At the AM05 level, cubic Mn$_{12}$Si$_{3}$Ge (space group Pm$\bar{3}$m, cubic) (remark: doubtful) shows a net magnetic moment μ of 0.3 μB/atom.
According to r2SCAN+rVV10, Ba3HgTe3 (space group P4/nmm) has a net magnetic moment μ of 0.0 μB/atom.
At the r2SCAN+rVV10 level, orthorhombic Y$_{2}$Rh$_{3}$Sn$_{5}$ (space group Cmc2$_{1}$, orthorhombic) shows a net magnetic moment μ of 0.0 μB/atom.
At the r2SCAN+rVV10 level, cubic perovskite CaFeO$_{3}$ (space group Pm$\bar{3}$m, cubic) shows a net magnetic moment μ of 0.7 μB/atom.
At the HSE12s level, a (010)-oriented orthorhombic K$_{2}$VCl$_{3}$F surface (space group Immm, orthorhombic) (film thickness 9.8 Å) (remark: not the ground state) shows a net magnetic moment μ of 0.4 μB/atom.
At the PBE0 level, Heusler Co$_{2}$TiAl (space group Fm$\bar{3}$m, cubic) (remark: in its own antiferromagnetic order) shows a net magnetic moment μ of 0.0 μB/atom. Experimentally, it has a saturation moment per atom of 0.1875 μB (5 K, SQUID magnetometry).
According to DFT (r2SCAN), hexagonal V$_{2}$WC$_{3}$ (space group P6$_{3}$/mmc, hexagonal) has a net magnetic moment μ of 0.0 μB/atom.
According to r2SCAN+U, orthorhombic MgMoO$_{3}$ (space group Cmcm, orthorhombic) has a net magnetic moment μ of 0.0 μB/atom.
At the DFT (PBEsol) level, hexagonal UPtSn (space group P$\bar{6}$2m, hexagonal) shows a net magnetic moment μ of 0.9 μB/atom.
At the DFT (r2SCAN) level, orthorhombic Ta$_{3}$Nb$_{13}$ (space group Amm2, orthorhombic) shows a net magnetic moment μ of 0.0 μB/atom.
According to DFT-LDA, orthorhombic TiHf$_{2}$NbO$_{8}$ (space group C222, orthorhombic) has a net magnetic moment μ of 0.0 μB/atom.
According to DFT (r2SCAN), monoclinic EuCl$_{2}$F (space group C2/c, monoclinic) has a net magnetic moment μ of 1.5 μB/atom.
At the DFT-LDA level, cubic Ni$_{3}$CdN (space group Pm$\bar{3}$m, cubic) shows a net magnetic moment μ of 0.0 μB/atom.
At the DFT (r2SCAN) level, orthorhombic FeRh$_{3}$ (space group Cmmm, orthorhombic) shows a net magnetic moment μ of 0.0 μB/atom.
At the DFT (PBEsol) level, tetragonal MnFe$_{6}$Co (space group P4/mmm, tetragonal) (uniaxially strained by +0.75% along [001]) shows a net magnetic moment μ of 2.0 μB/atom.
At the DFT (PBEsol) level, full-Heusler ScCo$_{2}$Sn (pressurized to 20 GPa) shows a net magnetic moment μ of 0.3 μB/atom. Experiment gives ScCo2Sn (Fm-3m) at ambient pressure a saturation moment per atom of 0.255 μB (at 4.2 or 5 K).
According to hybrid DFT (HSE06), cubic Mn$_{3}$Pb (space group Fm$\bar{3}$m, cubic) (at the lattice parameters of Mn$_{3}$Ge) has a net magnetic moment μ of 3.0 μB/atom.
At the DFT (r2SCAN) level, orthorhombic Cs$_{2}$Ga$_{2}$O(BO$_{3}$)$_{2}$ (space group C222$_{1}$, orthorhombic) shows a net magnetic moment μ of 0.0 μB/atom.
At the DFT (r2SCAN) level, Cr3GaN (space group P21/m) shows a net magnetic moment μ of 0.0 μB/atom.
At the r2SCAN+U+rVV10 level, KPb2TiBr8 (space group P-1) shows a net magnetic moment μ of 0.1 μB/atom.
At the DFT-LDA level, tetragonal WFe$_{2}$Ni (space group P4/mmm, tetragonal) (ε$_{biax}$ = -0.8% in the (001) plane) shows a net magnetic moment μ of 0.0 μB/atom.
According to DFT (r2SCAN), trigonal Co$_{3}$CuNi$_{2}$ (space group P3m1, trigonal) has a net magnetic moment μ of 1.1 μB/atom.
At the DFT (r2SCAN) level, orthorhombic Hf$_{3}$NbC$_{4}$ (space group Cmmm, orthorhombic) shows a net magnetic moment μ of 0.0 μB/atom.
According to r2SCAN+rVV10, triclinic CrTe$_{3}$ (space group P$\bar{1}$, triclinic) has a net magnetic moment μ of 0.0 μB/atom.
According to DFT (r2SCAN), tetragonal Ni$_{2}$MnAl (space group P4/mmm, tetragonal) has a net magnetic moment μ of 1.2 μB/atom.
According to DFT (r2SCAN), SrRhTeO6 (space group P312) has a net magnetic moment μ of 0.1 μB/atom.
At the r2SCAN+rVV10 level, orthorhombic Li$_{2}$PaBr$_{6}$ (space group Pnnm, orthorhombic) (remark: the magnetic order is undecided) shows a net magnetic moment μ of 0.1 μB/atom.
At the PBE+U level, Li2GdZn9 (space group C2/m) shows a net magnetic moment μ of 0.0 μB/atom.
At the r2SCAN+rVV10 level, monoclinic Ru$_{2}$Ir$_{3}$Sb$_{5}$Te$_{5}$ (space group Pc, monoclinic) shows a net magnetic moment μ of 0.0 μB/atom.
According to LDA (VWN), Au2Mn (space group I4/mmm) has a net magnetic moment μ of 1.3 μB/atom. When it is measured, the saturation moment per atom is 1.16 μB (in a saturating field, field-induced ferromagnetic state, above 20 kOe).
At the r2SCAN+U level, monoclinic SnW(PO$_{4}$)$_{2}$ (space group C2/m, monoclinic) shows a net magnetic moment μ of 0.0 μB/atom.
At the DFT (r2SCAN) level, hcp Co (space group P63/mmc) shows a net magnetic moment μ of 1.7 μB/atom. Experiment gives Co (P63/mmc) a saturation moment per atom of 1.72 μB (bulk).